First-principles data

With r2SCAN+rVV10, we obtain for monoclinic TlAgYCl$_5$ (#15) an Ag–Cl nearest-neighbor distance of 2.55 Å, an Y–Cl nearest-neighbor distance of 2.61 Å and a Tl–Cl nearest-neighbor distance of 3.10 Å.

Calculations on B-tantalum pentoxide with HSE06 yield a calculated min. direct gap of 4.94 eV. As measured, Ta2O5 (Amm2) has a band gap of 4.0 eV (powder, diffuse reflectance).

With r²SCAN, we obtain for tetragonal Sc$_2$RhSn (#123) (remark: metallic, and in good metals electrons carry most of the heat) a K/G of 2.87, a longitudinal wave velocity of 4.66 km s⁻¹, a shear wave velocity of 2.27 km s⁻¹, a mean sound speed of 2.55 km s⁻¹, a Debye characteristic temperature of 282 K and a κ$_{ph}$,min of 0.70 W m-1 K-1.

With r²SCAN, we obtain for tetragonal CsIr$_2$As$_2$ (#139) an intensity reflection coefficient at 450 nm of 39 %, an intensity reflection coefficient at 550 nm of 38 %, an intensity reflection coefficient at 633 nm of 32 % and an intensity reflection coefficient at 650 nm of 32 %.